First-principles data

When C11H17NO3 in #1 (-1.5% strain applied along the [001] axis) is calculated with r²SCAN+D3(BJ) (remark: doubtful), the hole conductivity effective mass (directional harmonic mean) is 4.435 m0.
Experiment gives Al2MgO4 (normal spinel, Fd-3m) a bulk modulus of 193 GPa (literature compression study). We ran r²SCAN on Al2MgO4 in #160 and found that its dE_g/dP is 42.2 meV/GPa, its calculated dE_g/d ln V is -8.43 eV, its calculated V(∂Eg^dir/∂V) is -8.39 eV and its bulk modulus (K) is 200 GPa.
When CsCl-type AlRu(110) surface is calculated with r²SCAN, the work function Φ is 4.77 eV.
We ran r²SCAN on V2Pd2C in R-3m and found that its DOS at the Fermi level is 1.02 per eV per atom.
We ran r²SCAN on AlCuP2S6 in #14 and found that its E_f is -0.55 eV/atom.
We ran HSE06 + SOC on negative charge carriers (e⁻) in BaCClNS in #11 and found that its (S²σ/τ)_max at T = 300 K is 12 ×10¹⁰ W/(m K² s).
We ran rVV10 on Mo2SSe7W2 in #8 (-1% strain applied along the [001] axis) and found that its atomic volume is 20.9 A^3/atom.
When SrPt2Ga in R-3m is calculated with r²SCAN, the hyperbolic bandwidth is 0.00 eV and the interband ε2 averaged over 800–2500 nm is 38.